[measured] Ba2ZnN2 (I4/mmm, 10 atoms per cell, diffraction): volume of the unit cell = 225.1 Å³
[measured] Zn2VO4 (spinel, Fd-3m, 56 atoms per cell): volume of the unit cell = 591.6 Å³
[measured] K2NaH6N3 (P42/m, 48 atoms per cell, diffraction): volume of the unit cell = 606.5 Å³
[measured] Bi2O3 (I23, 60 atoms per cell, diffraction): volume of the unit cell = 1024 Å³
[measured] Ta (cI2, Im-3m, 2 atoms per cell): volume of the unit cell = 35.87 Å³
[measured] CeRh3 (Cu3Au type, Pm-3m, 4 atoms per cell): volume of the unit cell = 65.11 Å³
[measured] NbS2 (P63/mmc, 6 atoms per cell, powder X-ray diffraction): volume of the unit cell = 114.3 Å³
[measured] TlSmS2 (alpha-NaFeO2 type, R-3m, hexagonal axes, 12 atoms per cell): volume of the unit cell = 328.7 Å³
[measured] MnCoGe (hexagonal Ni2In-type, P63/mmc, Z = 2, X-ray diffraction): volume of the unit cell = 76.9 Å³
[measured] Fe3Al (Fm-3m, 16 atoms per cell): volume of the unit cell = 194.2 Å³
[measured] Mn(AsO3)2 (P-31m, Z = 1, neutron powder diffraction): volume of the unit cell = 93.45 Å³
[measured] Na3NpO4 (Fmmm, 64 atoms per cell, 295 K, powder X-ray diffraction): volume of the unit cell = 857.9 Å³
[measured] C6H4ON2Cl2 (C2/c, Z = 8, 298 K, diffraction): volume of the unit cell = 1476 Å³
[measured] GeSe (Pnma, Z = 4, 295 K, powder XRD): volume of the unit cell = 182.9 Å³
[measured] Rb2LiVO4 (Cmc21, Z = 4): volume of the unit cell = 545.7 Å³
[measured] ZnTi2 (C11_b (MoSi2 type), I4/mmm, 6 atoms per cell): volume of the unit cell = 98.42 Å³